## In8Pd4Sr (I4/mmm, no. 139)
r²SCAN results
strontium electric field gradient (V_zz): 2.56 ×10²¹ V/m²
EFG asymmetry parameter η at the Sr site: 0.00
magnitude of C_Q(Sr): 18.9 MHz
highest-frequency Sr NQR line: 3.15 MHz
palladium electric field gradient (V_zz): -4.07 ×10²¹ V/m²
EFG asymmetry parameter η at the Pd site: 0.02

## SrHfB2O6 (R-3, no. 148)
r²SCAN results
phonon cutoff frequency: 1401 cm-1
highest Γ-point LO phonon wavenumber: 1401 cm-1
first moment of the normalized phonon density of states: 505 cm-1
θ_D (from mean phonon frequency): 968 K
largest phonon DOS gap: 226 cm-1
E_ZPE: 93.8 meV per atom

## Bi2NiAlO6 (R3), at 600 K
r2SCAN+U results
percentage ratio of third-order to harmonic forces under classical thermal sampling: 22
Γ_4ph as a percentage of Γ_total for heat-carrying phonons: 11
percentage contribution of tunneling to thermal conductivity: 25

## Pd2MgK2O6 (C2/m, no. 12)
r²SCAN results
3p-projected electron count per K site in the occupied bands: 5.9
barycentre of the filled part of the K 3p band referenced to the valence band edge E_v: -12.52 eV
4d-projected electron count per Pd site in the occupied bands: 7.9
barycentre of the filled part of the Pd 4d band referenced to the valence band edge E_v: -3.40 eV
2p-projected electron count per O site in the occupied bands: 5.0
barycentre of the filled part of the O 2p band referenced to the valence band edge E_v: -2.51 eV

## Cr3B4 (Immm, no. 71)
HSE06+D3 results
formation energy: -0.3 eV per atom
expt.: formation enthalpy -281.2 kJ/mol (orthorhombic, 298 K)

## Zr2BiKO6 (P4mm, no. 99)
GGA-PBEsol results
lowest zone-center optical phonon frequency (negative if imaginary): -58.42 cm-1

## 2H-carborundum (P6_3mc, no. 186), nitrogen substituting for carbon
DD-RSH-CAM results
remark: further charges may be stable
(+1/0) donor level above the valence band: 3.39 eV
(+1/0) donor level below the conduction band: 0.05 eV
expt.: SiC (4H, P63mc): defect level below the conduction band 126 meV (for N, 298 K, donor, cubic site); SiC (6H, P63mc): defect level below the conduction band 85 meV (for N, donor, approximate)

## AlInSc2N4 (R3m, no. 160)
PET-OMAD-S (machine-learned potential) results
lowest zone-center optical phonon frequency (negative if imaginary): 111.8 cm-1

## Nb5W3 (P4/mmm)
HSE12 results
atomic volume: 17 Å^3/atom

## BiCdBa2As (Cmc2_1, no. 36)
HSE results
hole eff. mass (directional harmonic avg.): 0.226 m₀
alloy formation enthalpy from the Cmc21 parent compounds Ba2CdBi2 and Ba2CdAs2: 1.275 meV per atom

## Ba6SrZrB6O18 (R-3, no. 148)
r²SCAN results
barium electric field gradient (V_zz): -12.9 ×10²¹ V/m²
EFG asymmetry parameter η at the Ba site: 0.69
magnitude of C_Q(Ba): 73.7 MHz
highest-frequency Ba NQR line: 39.7 MHz
strontium electric field gradient (V_zz): -3.51 ×10²¹ V/m²
EFG asymmetry parameter η at the Sr site: 0.00

## NiY2BaO5 (Immm, no. 71)
r2SCAN+U results
∂E_g/∂p: -28.5 meV/GPa
calculated band gap volume deformation potential: 4.10 eV
calculated volume deformation potential of the minimum direct band gap: 3.14 eV
slope of ln(magnetic moment) vs. ln(volume): 0.04
incompressibility K: 144 GPa

## Al2Ru3La5 (I2_13, no. 199)
r²SCAN results
superconducting gap Δ: 0.34 meV
relative variation of the superconducting energy gap Δ: 28 %
London magnetic penetration depth: 120 nm
ξ: 98 nm
electronic specific heat coefficient γ including electron-phonon enhancement: 24 mJ/(K² mol of formula units)
DOS at E_F summed over both spin channels: 0.61 per eV per atom

## ZrTiAg (I4mm), +2% uniaxial strain along [100], other dimensions held
GGA-PBEsol results
remark: without LO-TO splitting
ω_max(Γ): 243 cm-1

## GaZnNi (P4_2/mmc, no. 131)
r²SCAN results
formation energy: -0.3 eV per atom

## cubic lutetium(III) oxide
HSE06+D3 results
calculated band gap: 5.4 eV
expt.: band gap 5.79 eV (optical spectra)

## Bi2Pd9Te (P4/mmm, no. 123)
r²SCAN results
ρλ product along the least favorable axis: 14.9 ×10⁻¹⁶ Ω m²

## Cu11Sb3 (Amm2), (001) surface
r²SCAN results
γ_surf: 0.8 J m-2

## tetragonal ZrSiS(001) on top of orthorhombic GeAsSe(001), lattice match 2
r2SCAN+rVV10 results
shortest film–substrate distance: 3.59 Å
interface dipole: 0.0204 eV

## Sb(0001) on SnO2(110) (rutile structure)
r2SCAN+rVV10 results
remark: this method failed a lab check: a work of adhesion's change between two substrates
work of separation W_sep: 0.63 J m-2
W_ad (capped at 2γ_metal): 0.60 J m-2
angle of contact: 0 deg

## AgLaAsF (P4/nmm, no. 129)
r²SCAN results
bulk/shear modulus ratio: 2.00
longitudinal elastic wave velocity (v_l): 4.56 km s⁻¹
shear-wave speed c_s: 2.50 km s⁻¹
Debye sound velocity v_D: 2.79 km s⁻¹
Debye temperature (Θ_D): 310 K
minimum lattice contribution to the thermal conductivity: 0.74 W/mK

## PtSi(011) (MnP structure) covered by Ga(010)
r2SCAN+rVV10 results
remark: this method failed its lab check
work of separation W_sep: 1.93 J m-2
W_ad (capped at 2γ_metal): 1.93 J m-2

## layered perovskite lanthanum dititanate (P2_1, no. 4), fluorine substituting for oxygen, Wyckoff site 2a, x = 0.4, y = 0.76, z = 0.06
r2SCAN with HSE06 band edges results
remark: further charges may be stable
(+1/0) donor level above the valence band: 3.99 eV
(+1/0) donor level below the conduction band: 0.49 eV

## BaCdNiF6 (P-31c)
r2SCAN+U results
J_s: 0.16 T

## RhLa7Br12 (R-3, no. 148)
r2SCAN+rVV10 results
J_s: 0.020 T
spin polarization at E_F: -43 %

## Ba2MgGe2O7 (P-421m), electrons
r2SCAN + SOC results
thermoelectric power at 900 K and a carrier density of 1e+18 cm⁻³: -526 uV/K
thermoelectric power at 900 K and a carrier density of 1e+19 cm⁻³: -330 uV/K
thermoelectric power at 900 K and a carrier density of 1e+20 cm⁻³: -150 uV/K

## Cu12Sb3AsS16 (Amm2, no. 38)
r²SCAN results
modulus of rigidity: 31.1 GPa
Young's modulus: 82.4 GPa
Poisson's ratio ν: 0.32
crystal density: 4.67 g/cm3
incompressibility K: 77.7 GPa
universal elastic anisotropy index: 0.81

## UPdSb2 (P4/nmm), +3% biaxial strain in the (001) plane
SevenNet-l3i5 (machine-learned potential) results
E(ε) − E(0): 11.59 meV per atom
avg. in-plane stress (+ = tension): 2.648 GPa

## VNbCa2O6 (P2_1/c, no. 14)
r2SCAN+U and HSE06 results
optical dielectric constant: 4.79
ε_ion: 21.9
refractive index (RI): 2.19
birefringence: 0.032
reflectivity below the band gap: 0.139
electronic polarizability α_e: 15.5 Å³ per formula unit

## NiMnLa2Si4 (Amm2, no. 38)
r²SCAN results
free-carrier plasma frequency: 1.72 eV
root-mean-square Fermi velocity: 2.33 ×10⁵ m/s
resistivity–mean free path product (ρλ): 43.9 ×10⁻¹⁶ Ω m²
lowest free-carrier plasma energy: 1.47 eV
maximum Drude plasma frequency: 2.09 eV
best-axis ρλ: 36.3 ×10⁻¹⁶ Ω m²

## RhCo3Zr4 (R-3m, no. 166)
r2SCAN + SOC results
magnetic polarization J (spin only): 0.34 T

## tin niobate (C2/c, no. 15), uniaxially strained by -2.4% along [100]
GGA-PBEsol results
remark: without LO-TO splitting
ω_max(Γ): 877 cm-1